Simulation summary

We ran r²SCAN on PdTe (R3m) and found that its energy above hull is 5 meV/atom, its cohesive energy is 3.55 eV/atom, its states at Fermi level is 0.42 per eV per atom, its unenhanced Sommerfeld coefficient is 1.98 mJ/(mol K²), its density is 8.55 g/cm³ and its formation energy with spin-orbit coupling is -0.359 eV/atom. In experiments on PdTe (P63/mmc), the cohesive energy is 626 kJ/mol (heats of formation), the Sommerfeld coefficient is 6.3 mJ/(mol K²) (below 10 K, from the heat capacity, on a polycrystal) and the formation enthalpy is -39 kJ/mol (298 K). In experiments on PdTe (kotulskite, nickeline type, P63/mmc), the density is 9.18 g/cm³.

We ran r²SCAN on Fe$_{2}$Pt$_{3}$Ag (P4/mmm, tetragonal) and found that its energy above hull is 18 meV/atom, its cohesive energy is 5.12 eV/atom, its states at Fermi level is 0.66 per eV per atom, its unenhanced Sommerfeld coefficient is 9.36 mJ/(mol K²), its density is 15.17 g/cm³ and its formation energy with spin-orbit coupling is -0.233 eV/atom.

We ran r²SCAN on Y$_{2}$Sc$_{3}$In$_{4}$ (Pnma, orthorhombic) and found that its energy above hull is 0.0 meV/atom, its cohesive energy is 3.90 eV/atom, its states at Fermi level is 0.70 per eV per atom, its unenhanced Sommerfeld coefficient is 14.94 mJ/(mol K²) and its density is 5.57 g/cm³.

We ran r2SCAN+U+rVV10 on KCuPuCl$_{6}$ (P$\bar{1}$, triclinic) and found that its energy above hull is 58 meV/atom, its states at Fermi level is 0.55 per eV per atom, its unenhanced Sommerfeld coefficient is 11.61 mJ/(mol K²), its density is 3.64 g/cm³ and its formation energy with spin-orbit coupling is -1.801 eV/atom.

When EuAu$_{3}$In$_{3}$ (Pmmn, orthorhombic) is calculated with r²SCAN, the energy above hull is 0.0 meV/atom, the cohesive energy is 3.37 eV/atom, the states at Fermi level is 0.41 per eV per atom, the unenhanced Sommerfeld coefficient is 6.79 mJ/(mol K²), the density is 11.17 g/cm³ and the formation energy with spin-orbit coupling is -0.571 eV/atom.

When HfPt$_{3}$Zn$_{2}$ (P$\bar{3}$m1, trigonal) is calculated with r²SCAN, the energy above hull is 75 meV/atom, the cohesive energy is 5.19 eV/atom, the states at Fermi level is 0.37 per eV per atom, the unenhanced Sommerfeld coefficient is 5.28 mJ/(mol K²), the density is 15.85 g/cm³ and the formation energy with spin-orbit coupling is -0.767 eV/atom.

We ran r²SCAN on MgHfZr2 (R3m) and found that its energy above hull is 96 meV/atom, its cohesive energy is 4.79 eV/atom, its states at Fermi level is 1.12 per eV per atom, its unenhanced Sommerfeld coefficient is 10.56 mJ/(mol K²), its density is 6.93 g/cm³ and its formation energy with spin-orbit coupling is 0.068 eV/atom.

We ran r²SCAN on Y$_{3}$MgCu$_{2}$AgIn$_{2}$ (Amm2, orthorhombic) and found that its energy above hull is 37 meV/atom, its cohesive energy is 3.69 eV/atom, its states at Fermi level is 0.66 per eV per atom, its unenhanced Sommerfeld coefficient is 14.04 mJ/(mol K²) and its density is 6.37 g/cm³.